Computed values

We ran Tersoff (force field) on beta-beryllium monoxide (uniaxial [110] strain of +1%) (remark: without LO-TO splitting) and found that its highest-frequency Γ mode without LO–TO splitting is 1959 cm⁻¹. In experiments on unstrained BeO (bromellite, P63mc), the highest zone-centre phonon is 1097 cm⁻¹ (Raman).

When zero-dimensional perovskite Cs4PbBr6 (R-3c) (on the r2SCAN+rVV10 structure) is calculated with DD-RSH-CAM with spin-orbit coupling, the calculated energy gap is 5.45 eV. When it is measured, the optical gap is 3.94 eV (single crystal, 295 K, optical absorption).

When orthorhombic Rb4AuBr3 (Cmmm, No. 65) is calculated with MACE-MPA-0 (machine-learned potential), the lowest Γ-point phonon frequency excluding acoustic modes (imaginary reported as negative) is 29.75 cm⁻¹.

We ran DFT (r2SCAN) on monoclinic BaSr2F8 (Cm, No. 8) and found that its 5p orbital population per Ba atom (occupied states) is 6.0, its barium 5p band centre (filled states only, valence band top at zero) is -8.37 eV, its 2p orbital population per F atom (occupied states) is 5.6 and its fluorine 2p band centre (filled states only, valence band top at zero) is -1.28 eV.

We ran PET-MAD-S 1.6 (machine-learned potential) on SrZrF6 (Fm-3m) and found that its lowest Γ-point phonon frequency excluding acoustic modes (imaginary reported as negative) is 20.44 cm⁻¹.

When a neutral Ca interstitial in CaPd2Sn (P63/mmc) (32-atom cell, from the pure elements) is calculated with rev-vdW-DF2 (remark: doubtful: it includes the strain energy of another functional's geometry), the formation enthalpy is 0.31 eV.

We ran DFT (r2SCAN) on orthorhombic BiSc2MoO8 (Cmmm, No. 65) and found that its unscreened Drude plasma frequency ħω_p is 2.76 eV, its minimum unscreened ħω_p over polarizations is 0.12 eV, its energy of the lowest-lying plasmon is 1.43 eV, its interband absorption edge is 1.73 eV, its width of the transparent window on the high-energy side of the plasmon is 0.30 eV and its solar absorptance at zero transmittance is 73 %.

We ran r2SCAN shifted to the HSE06 gap on monoclinic KIn2F8 (C2/m, No. 12) and found that its direct absorption onset at α = 1 μm⁻¹ is 3.35 eV, its calculated blueshift of the absorption onset from the bandgap is 0.10 eV, its direct absorption onset at α = 10 μm⁻¹ is 3.65 eV, its direct absorption coefficient at 589 nm is 0.00 per μm and its maximum theoretical PV efficiency for a 0.5-micrometer-thick absorber (direct absorption only) is 2.0 %.

When triclinic C8H16CoO12 (P-1, No. 2) is calculated with r2SCAN+U+rVV10, the 2p orbital population per O atom (occupied states) is 4.9 and the oxygen 2p band centre (filled states only, valence band top at zero) is -5.14 eV.

When ScZr2Sn2 (P4/mbm) is calculated with DFT (r2SCAN), the electronic density of states N(EF) with SO coupling is 0.56 per eV per atom.

When tetragonal La2YFe4Rh2Si6 (I4/mmm, No. 139) (double counting: fixed, bands: pbesol, kelvin: 600) is calculated with PBEsol+DMFT at 600 K with a fixed double counting, paramagnetic, the DMFT spectral gap in the paramagnetic state is 0.0 eV, the DMFT mass enhancement 1/Z is 1.70, the Sommerfeld constant per formula unit calculated within DMFT is 51.0 mJ/(mol K²), the largest long-time local moment (z component, paramagnetic DMFT) is 0.70 μ_B and the largest equal-time local moment ⟨m_z²⟩^(1/2) from dynamical mean-field theory (DMFT) is 1.90 μ_B.

We ran DFT (r2SCAN) on hexagonal SrSn3O4 (P-62c, No. 190) and found that its bulk modulus K is 44 GPa.

When rhombohedral SrIrF6 (R-3, No. 148) is calculated with r2SCAN and HSE06, the optical dielectric constant is 2.26, the ionic permittivity is 2.81, the refractive index is 1.50, the birefringence is 0.021, the reflectance in the transparent region below the gap is 0.040 and the electronic polarisability is 8.99 Å³ per formula unit.

We ran r2SCAN+rVV10 on monoclinic MnTiS4 (P2/m, No. 10) and found that its absolute value of the nuclear quadrupole coupling constant of titanium is 8.96 MHz and its highest NQR transition frequency for Ti is 1.92 MHz.

We ran r2SCAN+rVV10 on Fm-3m KF(100) on Fm-3m SrO(100) and found that its work per unit area to separate the interface into two free surfaces is 0.884 J m-2, its d_min (film–substrate) is 2.60 Å and its potential step due to the interface dipole is -1.10 eV.

When rhombohedral Ni2RuIrAl4 (R-3m, No. 166) is calculated with DFT (r2SCAN), the total spin moment (SOC included) is 0.33 μB per formula unit.